Calculated properties

Ge4Si3C in P3m1
functional: DFT (PBEsol)
softest optical mode frequency at q = 0 (negative if unstable): 60.76 1/cm

La3AcCu2O8 in No. 99
functional: r2SCAN meta-GGA
formation enthalpy: -2.85 eV atom⁻¹

CdVO3Cl in No. 62, at T = 300 K
functional: r2SCAN meta-GGA
intragranular κ_lat along the a axis (grain size 100 nm): 0.68 W/m-K
lattice thermal conductivity along the b axis within a single 100 nm grain: 3.2 W/m-K
grain-interior phonon thermal conductivity parallel to c at 100 nm grain size: 1.2 W/m-K

SrMnF4 in No. 36
functional: r2SCAN+U shifted to the HSE06 gap
direct-transition absorption onset at α = 1 × 10⁴ cm⁻¹: 6.28 eV
calculated offset of the absorption onset above the band gap: 1.33 eV
direct-transition absorption onset at α = 10 × 10⁴ cm⁻¹: 7.93 eV
α_direct at λ = 589 nm: 0.00 per μm
theoretical maximum power conversion efficiency of a 0.5 μm thick solar cell from direct absorption: 0.0 %

CeB4O6(OH)2Cl in No. 9
functional: r2SCAN+U
K_0: 82 GPa

CeCoIn5 in P4/mmm
functional: HSE06 hybrid DFT
remark: in its own antiferromagnetic order
magnetic moment per atom: 0.00 μ_B/atom

CsNa2BS3 in No. 59
functional: r2SCAN+rVV10
electron band mass: 1.80 m₀

α-alumina, Zn replacing Al next to an O-site vacancy
functional: PBE0
remark: at or just beyond a band edge in HSE06
(-1/-2) defect level above the top of the valence band: 8.58 eV
(-1/-2) defect level below the bottom of the conduction band: 0.28 eV

Ca2N2S in No. 15
functional: DFT (PBEsol)
V/N: 16.8 A^3/atom

α-Si3N4 in P31c
functional: HSE06 hybrid DFT
clamped-ion dielectric permittivity ε(∞): 3.94
optical refractive index: 1.99
optical birefringence: 0.012
electronic zero-frequency reflectivity R(0): 0.109
high-frequency polarizability α_∞: 8.64 Å³ per formula unit
measured: refractive index = 2.1 (α, single crystal); Si3N4 (amorphous): electronic permittivity = 3.8

Li2LaBiTe4 in No. 10
functional: HISS+SOC
V/N: 30.6 A^3/atom

Sr2NiGa in R3m
functional: r2SCAN+rVV10
optical reflectivity R at 450 nm: 52 %
optical reflectivity R at 550 nm: 60 %
optical reflectivity R at 633 nm: 60 %
optical reflectivity R at 650 nm: 61 %

GeSi5C6 in No. 25
functional: r2SCAN+rVV10
calculated energy band gap: 1.61 eV

a-(Al2O3)0.361(GeO2)0.49(SrO)0.15
functional: r2SCAN+rVV10
remark: a learned potential made the glass
mass density (ρ): 3.85 g/cm^3

CaY2O4 in Fd-3m
functional: r2SCAN meta-GGA
highest nuclear quadrupole resonance frequency of oxygen: 0.053 MHz

ScNiSn in No. 189
functional: r2SCAN meta-GGA
V/N: 17.5 A^3/atom
measured: ScNiSn (Pnma): volume = 18.03 Å³/atom (diffraction)